{"formula": "CaIn2S4 (calcium indium sulfide)", "sg": "Cccm, No. 66", "case": "Li substituting for Ca (Li_Ca), in the growth that favours it most", "xc": "r²SCAN with HSE06 band edges", "remark": "further charges may be stable", "defect formation energy E^f for a mid-gap Fermi level [eV]": 0.79}
{"formula": "K2Cu3P4O12F4", "sg": "P21/c, No. 14", "xc": "r2SCAN", "1D u_rms(K) at 0 K [Å]": 0.064, "1D u_rms(Cu) at 0 K [Å]": 0.048, "1D u_rms(P) at 0 K [Å]": 0.044, "1D u_rms(O) at 0 K [Å]": 0.063, "1D u_rms(F) at 0 K [Å]": 0.067}
{"formula": "film of Cu (110) on rhombohedral BaTiO3 (11-20)", "xc": "r²SCAN+rVV10", "remark": "this method failed a lab check: work of separation", "ideal work of separation (W_sep) [J/m²]": 1.03}
{"formula": "Rh2Zn2Ga", "sg": "P4/mbm, No. 127", "xc": "r2SCAN", "average volume of rhodium atoms by Bader partitioning [Å3]": 17.7, "average volume of zinc atoms by Bader partitioning [Å3]": 12.6, "average volume of gallium atoms by Bader partitioning [Å3]": 13.7}
{"formula": "2H-tungsten disulfide", "case": "+6.75% shear strain between [0001] and [1-100]", "xc": "optB88-vdW", "minimum optical phonon frequency ω_min at the Γ point (imaginary modes negative) [1/cm]": 17.64}
{"formula": "cubic diamond (carbon)", "xc": "AM05+SOC", "atomic volume [A^3/atom]": 6, "expt.": "volume = 5.67 Å³/atom (293 K, diffraction)"}
{"formula": "LiI", "sg": "P63/mmc", "xc": "r²SCAN+rVV10", "atomic volume [A^3/atom]": 26, "expt.": "LiI (Fm-3m): volume = 27.00 Å³/atom (diffraction)"}
{"formula": "Sr4RhPd", "sg": "C2/c", "xc": "r2SCAN", "distance between the nearest strontium and rhodium atoms [Å]": 3.01, "distance between the nearest strontium and palladium atoms [Å]": 3.18}
{"formula": "NaAuI2", "sg": "P63/mmc, No. 194", "xc": "r²SCAN0", "computed min. direct gap [eV]": 4.607}
{"formula": "SrH2BrF8", "sg": "P-1, No. 2", "xc": "r2SCAN", "electron effective mass along [101] [m0]": 14}
{"formula": "Tl2InI3", "sg": "Immm", "xc": "r²SCAN+rVV10", "electron effective mass for density of states calculations [m0]": 0.73, "N_C (300 K) [cm⁻³]": 1.6e+19, "energy separation to the next conduction band [eV]": 0.76, "effective mass of holes [m0]": 0.39, "m_h* (DOS) [m0]": 0.86, "valence band effective density of states N_v at 300 K [cm⁻³]": 2e+19}
{"formula": "ErB2C2", "sg": "P4/mbm, No. 127", "xc": "r2SCAN", "Er-projected mean phonon frequency [1/cm]": 117, "B-projected mean phonon frequency [1/cm]": 717, "C-projected mean phonon frequency [1/cm]": 695}
{"formula": "NiPtIrO6", "sg": "P-31c, No. 163", "xc": "HSE06", "computed bandgap [eV]": 0.4}
{"formula": "alpha-PbO2-type tin dioxide", "case": "at 600 K", "xc": "r2SCAN", "lattice thermal conductivity κ_L [W/m-K]": 12, "isotopically pure κ_ph [W/m-K]": 12, "κ_ph with boundary scattering for 100 nm grains [W/m-K]": 8.1, "phonon thermal diffusivity D_ph [mm²/s]": 3.8, "heat capacity at constant volume (C_v) [MJ/(m³ K)]": 3.20, "anharmonic phonon line width in % of frequency (heat-capacity-weighted average)": 1.7}
{"formula": "Sc5Sb3S", "sg": "P63/mcm, No. 193", "xc": "r2SCAN", "K_0 [GPa]": 86}
{"formula": "IrSn/3C-SiC (110)", "xc": "r2SCAN", "interface energy [J/m²]": 1.53}
{"formula": "Rb3Ac3HfO8", "sg": "R-3m, No. 166", "xc": "r2SCAN", "electric field gradient (EFG) V_zz at rubidium nuclei [×10²¹ V/m²]": -9.20, "asymmetry parameter η of the Rb EFG tensor": 0.22, "absolute value of the nuclear quadrupole coupling constant of rubidium [MHz]": 29.7, "highest nuclear quadrupole resonance frequency of rubidium [MHz]": 15.0, "electric field gradient (EFG) V_zz at actinium nuclei [×10²¹ V/m²]": 61.7, "asymmetry parameter η of the Ac EFG tensor": 0.42}
{"formula": "BaSrLaBiO6", "sg": "P222, No. 16", "xc": "r2SCAN", "non-SOC r2SCAN band gap [eV]": 2.67}
{"formula": "Au6GeBi2", "sg": "P-3m1, No. 164", "xc": "r2SCAN", "L* (CIELAB colour)": 84, "CIELAB a*": 1, "CIELAB yellow-blue coordinate b*": -1, "chroma in the CIE L*a*b* colour space": 1}
{"formula": "InCr4Se8", "sg": "F-43m, No. 216", "xc": "r2SCAN", "Cr atomic magnetic moment μ(Cr) [μ_B]": 2.88}
{"formula": "CuGeSiP3", "sg": "Cm, No. 8", "xc": "r²SCAN + SOC", "remark": "The undoped crystal's own electrons and holes change the coefficient by 10 μV/K or more up to 10²⁰ per cm³ at 300 K, up to 10²⁰ at 600 K and up to 10²⁰ at 900 K, and the second set's often at heavier doping and lower temperature too. Those values, of which some even have their sign reversed, hang on the overlap, and on giving electrons and holes the same relaxation time. r2SCAN can close a real gap. HSE06 gives these bands a gap of 0.37 eV", "smallest eigenvalue of the σ/τ tensor at zero doping and 300 K [×10¹⁸ per Ω m s]": 1.8, "smallest eigenvalue of the σ/τ tensor at zero doping and 600 K [×10¹⁸ per Ω m s]": 3.7, "smallest eigenvalue of the σ/τ tensor at zero doping and 900 K [×10¹⁸ per Ω m s]": 5.8}
{"formula": "Mg3Cd3S4Te2", "sg": "P3m1, No. 156", "case": "As substituting for Te (As_Te) (next to 3 Cd and 1 Mg), 1 in 8", "xc": "HSE06", "computed energy gap between occupied and unoccupied states [eV]": 0.000}
{"formula": "Cu3Au-type TiIr3", "case": "+2% biaxial strain in the (111) plane", "xc": "PBEsol", "minimum optical phonon frequency ω_min at the Γ point (imaginary modes negative) [1/cm]": 116.1}
{"formula": "Cl", "sg": "Cmce", "xc": "G0W0+BSE", "exciton binding energy (lowest direct state) [eV]": 2.262, "excitation energy of the lowest-lying bright excitonic state [eV]": 4.244}